{"formula": "lutetium tantalate (LuTaO4)", "sg": "P2/c", "case": "tantalum-on-lutetium antisite (Ta_Lu)", "xc": "r2SCAN, against HSE06's band edges", "donor ionization energy ΔED from the conduction band edge [eV]": 0.90, "energy of the defect's acceptor level (E_VBM = 0) [eV]": 4.98, "energy separation between the deepest defect level and the nearest band edge [eV]": 1.66}
{"formula": "CdCu2Se4Si", "sg": "Pmn21", "case": "vacancy on the selenium sublattice (V_Se), Wyckoff position 4b at (0.23, 0.16, 0.64)", "xc": "r2SCAN with HSE06 band edges", "number of unpaired electrons in the +2 charge state": 0.00, "number of unpaired electrons in the 0 charge state": 0.00, "number of unpaired electrons in the -1 charge state": 1, "number of unpaired electrons in the -2 charge state": 0.00}
{"formula": "Ga2Mg6Pt", "sg": "P-62m", "xc": "r2SCAN meta-GGA", "average volume per atom [Å³/atom]": 19.1}
{"formula": "Cu2MnGeTe4", "sg": "I-42m", "xc": "r2SCAN + SOC", "MAE density [MJ/m³]": 0.12, "MAE [meV per magnetic atom]": 0.17}
{"formula": "Cd2STe3Zn2", "sg": "P3m1", "xc": "AM05", "incompressibility [GPa]": 51}
{"formula": "gray arsenic", "sg": "R-3m", "case": "+2% uniaxial strain parallel to [1-100]", "observed": "unstrained As (R-3m): volume = 21.52 Å³/atom (299 K, diffraction)", "xc": "rVV10", "average volume per atom [Å³/atom]": 23.9}
{"formula": "As8Ni3Rh", "sg": "P2/m", "xc": "r2SCAN meta-GGA", "colour parameter L*": 78, "color coordinate a*": 0.00, "CIE b*": -3, "C*ab": 3}
{"formula": "Ga4IrRuSc2", "sg": "Amm2", "xc": "r2SCAN meta-GGA", "minimum Ru–Ga interatomic distance [angstrom]": 2.53, "minimum Ir–Ga interatomic distance [angstrom]": 2.54, "minimum Sc–Ru interatomic distance [angstrom]": 2.72, "minimum Sc–Ir interatomic distance [angstrom]": 2.77}